{"compound": "FeZrSe (iron zirconium selenide)", "space_group": "F-43m, cubic", "method": "r2SCAN meta-GGA", "calculated energy band gap [eV]": 0.57}
{"compound": "Mg-Zr-Ni-Bi compound MgZrNi2Bi2", "space_group": "P-4m2, tetragonal", "method": "HSE06 hybrid DFT", "calculated energy band gap [eV]": 0.00}
{"compound": "V2MoO8 (vanadium molybdenum oxide)", "space_group": "Pmmn, orthorhombic", "method": "HSE06 hybrid DFT", "calculated energy band gap [eV]": 2.36}
{"compound": "Ga3Si2HSe3", "space_group": "P-3m1, trigonal", "method": "DD-r2SCANH with spin-orbit coupling", "calculated energy band gap [eV]": 2.32}
{"compound": "B3 ZnO", "system": "uniaxial strain ε = -1.2% along [110]", "method": "HSE06@PBE", "calculated energy band gap [eV]": 2.44, "experiment": "unstrained ZnO (zinc blende, F-43m): band gap 3.27 eV"}
{"compound": "Tl2PtBr4", "space_group": "P4/mmm", "method": "HSE06 hybrid DFT", "calculated energy band gap [eV]": 2.09}
{"compound": "body-centered cubic Na", "method": "rVV10", "calculated energy band gap [eV]": 0.00, "experiment": "band gap 0 eV (bcc, a metal, no gap)"}
{"compound": "rock-salt NaBr", "space_group": "Fm-3m", "method": "PBE+D3(BJ)", "calculated energy band gap [eV]": 4.35, "experiment": "band gap 7.1 eV"}
{"compound": "WMoO6", "space_group": "P4/mmm", "method": "LAK", "calculated energy band gap [eV]": 0.29}
{"compound": "CsPrCdTe3 (cesium praseodymium cadmium telluride)", "space_group": "Cmcm, orthorhombic", "method": "HSE06 hybrid DFT", "remark": "4f levels left out", "calculated energy band gap [eV]": 2.14}
{"compound": "Mn4PdTe4 (manganese palladium telluride)", "space_group": "I-42m, tetragonal", "method": "r2SCAN+rVV10", "calculated energy band gap [eV]": 1.02}
{"compound": "Rb2UHfO6 (rubidium uranium hafnium oxide)", "space_group": "P4/mmm, tetragonal", "method": "HSE06 hybrid DFT", "calculated energy band gap [eV]": 3.38}